Simulation summary

PET-OMat-S (machine-learned potential) run on FeMn3Ni3 (space group R3m) finished: C44 = 92.10 GPa, Poisson's ratio (Voigt–Reuss–Hill average) = 0.221, longitudinal sound speed in the polycrystalline material = 5.741 km s⁻¹, speed of sound (shear waves, polycrystal) = 3.438 km s⁻¹, Debye temperature from elastic wave velocities = 513.5 K
PET-OMAD-S (machine-learned potential) run on Mg2La2Sb2N (space group I4/mmm) finished: C44 = 6.05 GPa, Poisson's ratio (Voigt–Reuss–Hill average) = 0.351, longitudinal sound speed in the polycrystalline material = 3.932 km s⁻¹, speed of sound (shear waves, polycrystal) = 1.884 km s⁻¹, Debye temperature from elastic wave velocities = 220.7 K
GGA-PBEsol run on scandium(III) oxide (Sc2O3) (space group R-3c, no. 167) finished: C44 = 88.46 GPa, Poisson's ratio (Voigt–Reuss–Hill average) = 0.303, longitudinal sound speed in the polycrystalline material = 8.687 km s⁻¹, speed of sound (shear waves, polycrystal) = 4.621 km s⁻¹, Debye temperature from elastic wave velocities = 680.8 K; vs experiment: Sc2O3 (Ia-3): Poisson's ratio = 0.288 (polycrystal, 99.8% dense, ultrasonic pulse-echo), longitudinal speed of sound = 8.8 km/s (at room temperature, by ultrasonic pulse-echo, on a polycrystal), transverse speed of sound = 4.801 km/s (polycrystal, 99.8% dense, ultrasonic pulse-echo)
PET-OMat-S (machine-learned potential) run on YInGa2N4 (space group P3m1) finished: C44 = 35.02 GPa, Poisson's ratio (Voigt–Reuss–Hill average) = 0.317, longitudinal sound speed in the polycrystalline material = 5.852 km s⁻¹, speed of sound (shear waves, polycrystal) = 3.028 km s⁻¹, Debye temperature from elastic wave velocities = 413.9 K
PET-OMat-S (machine-learned potential) run on BaRhGeSi2 (space group I4mm) finished: C44 = 46.37 GPa, Poisson's ratio (Voigt–Reuss–Hill average) = 0.335, longitudinal sound speed in the polycrystalline material = 4.418 km s⁻¹, speed of sound (shear waves, polycrystal) = 2.200 km s⁻¹, Debye temperature from elastic wave velocities = 269.2 K
PET-OMat-S (machine-learned potential) run on In4Al2As3Bi3 (space group P3m1, no. 156) finished: C44 = 12.60 GPa, Poisson's ratio (Voigt–Reuss–Hill average) = 0.334, longitudinal sound speed in the polycrystalline material = 3.141 km s⁻¹, speed of sound (shear waves, polycrystal) = 1.568 km s⁻¹, Debye temperature from elastic wave velocities = 164.2 K
PET-OMAD-S (machine-learned potential) run on CdIn4P4Se (space group R3m, no. 160) finished: C44 = 23.61 GPa, Poisson's ratio (Voigt–Reuss–Hill average) = 0.304, longitudinal sound speed in the polycrystalline material = 4.446 km s⁻¹, speed of sound (shear waves, polycrystal) = 2.358 km s⁻¹, Debye temperature from elastic wave velocities = 265.2 K
SevenNet-0 (machine-learned potential) run on Ba2SrSc4O9 (space group R-3m, no. 166) finished: C44 = 43.58 GPa, highest phonon frequency at q = 0 for the cell used in the calculation = 710.2 cm-1, Poisson's ratio (Voigt–Reuss–Hill average) = 0.281, longitudinal sound speed in the polycrystalline material = 6.444 km s⁻¹, speed of sound (shear waves, polycrystal) = 3.556 km s⁻¹, Debye temperature from elastic wave velocities = 482.7 K
SevenNet-l3i5 (machine-learned potential) run on W2CoNi (space group I4/mmm) finished: C44 = 136.1 GPa, highest phonon frequency at q = 0 for the cell used in the calculation = 249.4 cm-1, Poisson's ratio (Voigt–Reuss–Hill average) = 0.381
PET-OMat-S (machine-learned potential) run on ZnGa2GeN4 (space group I-42m, no. 121) finished: C44 = 141.1 GPa, Poisson's ratio (Voigt–Reuss–Hill average) = 0.242, longitudinal sound speed in the polycrystalline material = 7.108 km s⁻¹, speed of sound (shear waves, polycrystal) = 4.147 km s⁻¹, Debye temperature from elastic wave velocities = 602.7 K
MACE-MPA-0 (machine-learned potential) run on Mg2Sc3AlO8 (space group R-3m) finished: C44 = 72.10 GPa, Poisson's ratio (Voigt–Reuss–Hill average) = 0.285, longitudinal sound speed in the polycrystalline material = 8.685 km s⁻¹, speed of sound (shear waves, polycrystal) = 4.762 km s⁻¹, Debye temperature from elastic wave velocities = 698.1 K
PET-OMat-S (machine-learned potential) run on TaNb2Mn3 (space group P4/mmm, no. 123) finished: C44 = 71.89 GPa, Poisson's ratio (Voigt–Reuss–Hill average) = 0.309, longitudinal sound speed in the polycrystalline material = 5.786 km s⁻¹, speed of sound (shear waves, polycrystal) = 3.042 km s⁻¹, Debye temperature from elastic wave velocities = 415.9 K
MACE-MPA-0 (machine-learned potential) run on La4Pd3O8 (space group I4/mmm, no. 139) finished: C44 = 7.07 GPa, Poisson's ratio (Voigt–Reuss–Hill average) = 0.392
SevenNet-l3i5 (machine-learned potential) run on IrCo3Ag (space group R3m, no. 160) finished: C44 = 56.30 GPa, Poisson's ratio (Voigt–Reuss–Hill average) = 0.329, longitudinal sound speed in the polycrystalline material = 4.895 km s⁻¹, speed of sound (shear waves, polycrystal) = 2.472 km s⁻¹, Debye temperature from elastic wave velocities = 348.1 K
MACE-MPA-0 (machine-learned potential) run on LaMoO4 (space group I41/amd, no. 141) finished: C44 = 17.53 GPa, Poisson's ratio (Voigt–Reuss–Hill average) = 0.407, longitudinal sound speed in the polycrystalline material = 5.010 km s⁻¹, speed of sound (shear waves, polycrystal) = 1.985 km s⁻¹, Debye temperature from elastic wave velocities = 261.2 K
GGA-PBEsol run on Na2ZnSiSe4 (space group I-4, no. 82) finished: C44 = 16.94 GPa
MACE-MPA-0 (machine-learned potential) run on Sc3In3AlN7 (space group R3m, no. 160) finished: C44 = 102.6 GPa, Poisson's ratio (Voigt–Reuss–Hill average) = 0.246, longitudinal sound speed in the polycrystalline material = 7.410 km s⁻¹, speed of sound (shear waves, polycrystal) = 4.303 km s⁻¹, Debye temperature from elastic wave velocities = 625.9 K
GFN1-xTB (tight binding) run on B4NP2As (space group P3m1, no. 156) finished: C44 = 112.5 GPa, Poisson's ratio (Voigt–Reuss–Hill average) = 0.250, estimated Vickers hardness (empirical correlation) = 17.00 GPa, longitudinal sound speed in the polycrystalline material = 9.524 km s⁻¹, speed of sound (shear waves, polycrystal) = 5.501 km s⁻¹, Debye temperature from elastic wave velocities = 821.7 K
SevenNet-l3i5 (machine-learned potential) run on YScTi (space group I4mm, no. 107) finished: C44 = 17.96 GPa, Poisson's ratio (Voigt–Reuss–Hill average) = 0.394, longitudinal sound speed in the polycrystalline material = 4.620 km s⁻¹, speed of sound (shear waves, polycrystal) = 1.934 km s⁻¹, Debye temperature from elastic wave velocities = 225.7 K
r²SCAN run on Chevrel-phase Mo3Te4 finished: C44 = 28.29 GPa, Poisson's ratio (Voigt–Reuss–Hill average) = 0.322, longitudinal sound speed in the polycrystalline material = 2.778 km s⁻¹, speed of sound (shear waves, polycrystal) = 1.422 km s⁻¹, Debye temperature from elastic wave velocities = 159.3 K
PET-MAD-S 1.6 (machine-learned potential) run on Al3P2Bi (space group P-4m2) finished: C44 = 48.51 GPa, Poisson's ratio (Voigt–Reuss–Hill average) = 0.264, longitudinal sound speed in the polycrystalline material = 5.345 km s⁻¹, speed of sound (shear waves, polycrystal) = 3.026 km s⁻¹, Debye temperature from elastic wave velocities = 347.6 K
GGA-PBEsol run on Co3CuO (space group Pm-3m, no. 221) finished: C44 = 73.39 GPa, maximum spin magnetic moment on a single atom = 1.276 Bohr magnetons, Poisson's ratio (Voigt–Reuss–Hill average) = 0.315, longitudinal sound speed in the polycrystalline material = 6.335 km s⁻¹, speed of sound (shear waves, polycrystal) = 3.294 km s⁻¹, Debye temperature from elastic wave velocities = 505.8 K
PET-OMat-S (machine-learned potential) run on Au2Ag7 (space group P-31m) finished: C44 = 19.76 GPa, Poisson's ratio (Voigt–Reuss–Hill average) = 0.395
PET-OMat-S (machine-learned potential) run on AgZn2 (space group P-3m1) finished: C44 = 9.67 GPa, Poisson's ratio (Voigt–Reuss–Hill average) = 0.430, longitudinal sound speed in the polycrystalline material = 3.322 km s⁻¹, speed of sound (shear waves, polycrystal) = 1.165 km s⁻¹, Debye temperature from elastic wave velocities = 156.2 K